With DFT (r2SCAN), we obtain for CaP4 (P21/c) an electron effective mass of 0.80 electron masses.

With hybrid DFT (HSE06), we obtain for Hg2B (P-3m1) (remark: without LO-TO splitting) a highest zone-center phonon of 592 cm⁻¹.

With r2SCAN+U, we obtain for Mn5SnO8 (C2) a gap slope with pressure of -1.0 meV/GPa, a calculated gap slope with log volume of 0.15 eV, a calculated least direct gap slope with log volume of 0.73 eV, a log moment slope with log volume of 0.17 and a hydrostatic bulk modulus of 142 GPa.

Calculations on Co migration by the interstitial mechanism in Y3Al5O12 (garnet, charge +3, unpaired electrons: 4) with DFT (r2SCAN) (remark: this method missed its lab check) yield a migration barrier (in all three dimensions) of 0.99 eV.

With r2SCAN+U, we obtain for MgNiGa4O8 (R3m) an energy above hull of 30 meV/atom and a density of 5.68 g/cm³.

Calculations on Ca2TiVO6 (C2/m) with r2SCAN+U yield an energy above hull of 17 meV/atom and a density of 4.15 g/cm³.

In experiments on FeTiO3 (R-3), the bulk modulus is 181 GPa (powder, synchrotron X-ray diffraction in a multi-anvil press). With r2SCAN+D3, we obtain for ilmenite FeTiO3 (R-3) a bulk modulus of 206 GPa.

With r2SCAN+rVV10 and r2SCAN, we obtain for Cd2SeS (P3m1) a strongest infrared line of 233 cm-1, a strongest infrared line's intensity of 344 km/mol, a total infrared intensity of 883 km/mol and a highest polar longitudinal frequency of 293 cm-1.

With r2SCAN+D4, we obtain for a (1 0 -2) slab of TiTe3 (P21/m) a work function of 4.56 eV.

With DFT (r2SCAN), we obtain for a (10-10) slab of AlB2 (P6/mmm) (top layer half a layer of Al, then B) a tensile surface stress averaged over directions of 2.3 N/m.

Calculations on Tl2GeIBr3 (I4mm) with r2SCAN+rVV10 yield a nearest neighbours (Ge–Br) of 2.68 Å, a nearest neighbours (Ge–I) of 3.10 Å, a nearest neighbours (Tl–Br) of 3.23 Å and a nearest neighbours (Tl–I) of 3.30 Å.

Calculations on electrons in the conduction band of PtS (P42/m) with HSE06 + SOC yield a highest power factor over relaxation time (300 K) of 7.2 ×10¹⁰ W/(m K² s), a highest power factor over relaxation time (600 K) of 23 ×10¹⁰ W/(m K² s) and a highest power factor over relaxation time (900 K) of 41 ×10¹⁰ W/(m K² s).

Calculations on La3Cu4Ge4 (Immm) with DFT (r2SCAN) yield a colour CIELAB (L*) of 72, a colour CIELAB (a*) of 0.00, a colour CIELAB (b*) of 1 and a colour CIELAB (C*) of 1.

With DFT (r2SCAN), we obtain for Ru3Zn (P-6m2) an absorption of a small sphere in water (400 to 700 nm) of 6.8 μm²/μm³ and an absorption of a small sphere in water (700 to 1350 nm) of 2.3 μm²/μm³.

Calculations on MgBe3Te4 (Pmc21) with r2SCAN+rVV10 yield a formation energy of -0.56 eV per atom.

Calculations on ZrTi2Nb (Pbcm) with DFT (r2SCAN) (remark: the magnetic order is undecided) yield a largest atomic moment of 0.36 μB, a magnetisation of 0.00 T, a size of the spin polarisation at Fermi level of 0.00 % and a lead of parallel spins over the best other order of -2 meV per magnetic atom.

With SOGGA, we obtain for Nb2VMo (C2) a density of states within about 0.4 eV of the Fermi level of 1.087 states/eV per atom and an energy of mixing from V3Mo and Nb3Mo in the Immm structure of 35.15 meV/atom.

With r2SCAN+rVV10 with HSE06 band edges, we obtain for V_Se in AgInSeS (Cc) (under the most favorable growth conditions for the defect) a formation energy with Fermi level at valence band top (charge +2) of 1.27 eV, a formation energy with Fermi level at valence band top (charge 0) of 1.72 eV, a formation energy with Fermi level at valence band top (charge -1) of 3.06 eV and a formation energy with Fermi level at valence band top (charge -2) of 4.76 eV.

With DFT (r2SCAN), we obtain for Y2NiGe6 (Amm2) an electrons per atom (filled shells, Ge 4p) of 2.7 and a band centre from the Fermi level (filled shells, Ge 4p) of -3.37 eV.

Calculations on Mn5Co6As (Immm) with DFT (r2SCAN) yield a magnetic moment of 1.83 μB per atom.

With r2SCAN+rVV10 with HSE06 band edges, we obtain for PbSe(111) [Fm-3m] on Si(111) [Fd-3m], fit 3 a valence offset (film less substrate) of 0.510 eV and a conduction offset (film less substrate) of -0.295 eV.

With r2SCAN+rVV10, we obtain for C10H8BrSb3O2 (P21/m) a calculated band gap of 0.47 eV.

With DFT (r2SCAN), we obtain for TiCoNi2 (Amm2) a nearest neighbours (Co–Co) of 2.41 Å, a nearest neighbours (Co–Ni) of 2.44 Å, a nearest neighbours (Ni–Ni) of 2.44 Å, a nearest neighbours (Ti–Co) of 2.52 Å and a nearest neighbours (Ti–Ni) of 2.52 Å.

Experimentally, NaNbO3 (perovskite type) has a density of 4.556 g/cm³ (X-ray cell volume). Calculations on NaNbO3 (Pna21) with DFT (r2SCAN) yield a density of 4.60 g/cm³, an energy above competing phases of -48 meV/atom and a cohesive energy of 5.95 eV/atom.